When orthorhombic BaCu2Se4Si (I222, #23) (uniaxial strain ε = +0.8% along [100]) is calculated with HSE06, the calculated band gap is 1.7 eV. In experiments on unstrained BaCu2Se4Si (P3221), the band gap is 2.62 eV (powder).
We ran r2SCAN on SrCuScSe2S (Cmcm) (at 600 K) and found that its median free path (heat carriers) is 9.8 nm, its median speed (heat carriers) is 2.3 km/s and its median lifetime (heat carriers) is 4.0 ps.
When AgZn2GaO4 (I-42m) is calculated with r2SCAN, the magnetic moment is 0.0 μB per atom.
When Sr3P2 (Ia-3) is calculated with r²SCAN+rVV10, the distance to the next valence band is 0.00 eV.
We ran r²SCAN+U+rVV10 on trigonal Cl6MgMnPb (P-31c, #163) and found that its volume is 25 Å³ per atom.
When orthorhombic RuSSe (Fdd2, #43) is calculated with r2SCAN, the nearest neighbours (Ru–S) is 2.36 Å and the nearest neighbours (Ru–Se) is 2.43 Å.
We ran r²SCAN+rVV10 on rhombohedral AgMnTe3 (R-3, #148) and found that its field gradient Vzz (Te) is -18.9 ×10²¹ V/m² and its field gradient's asymmetry (Te) is 0.57.
We ran r2SCAN on orthorhombic NiPtRuTi (Pmmm, #47) and found that its electrons per atom (filled shells, Ti 3d) is 2.8, its band centre from the Fermi level (filled shells, Ti 3d) is -2.57 eV, its electrons per atom (filled shells, Ni 3d) is 8.7, its band centre from the Fermi level (filled shells, Ni 3d) is -1.98 eV, its electrons per atom (filled shells, Ru 4d) is 7.4 and its band centre from the Fermi level (filled shells, Ru 4d) is -2.48 eV.
We ran r2SCAN on D019 trititanium aluminide (at 300 kelvin) and found that its frequency below which heat is carried (50%) is 123 cm-1 and its frequency below which heat is carried (90%) is 231 cm-1.
When In on Cd's site in MgCdTe2 (Cm) (site 2a at 0.75 0 0.25) is calculated with r²SCAN+rVV10 with HSE06 band edges, the unpaired electrons (charge +1) is 0.00, the unpaired electrons (charge 0) is 1 and the unpaired electrons (charge -1) is 0.00.
We ran r²SCAN+rVV10 on InSb(110) on top of OsSi(110) and found that its work of separation is 2.00 J/m², its shortest distance across is 2.73 Å and its interface dipole is -1.39 eV.
We ran HSE06 + spin-orbit coupling on holes in alpha-N2SZr2 and found that its highest power factor over relaxation time (300 K) is 2.8 ×10¹⁰ W/(m K² s), its highest power factor over relaxation time (600 K) is 8.8 ×10¹⁰ W/(m K² s) and its highest power factor over relaxation time (900 K) is 19 ×10¹⁰ W/(m K² s).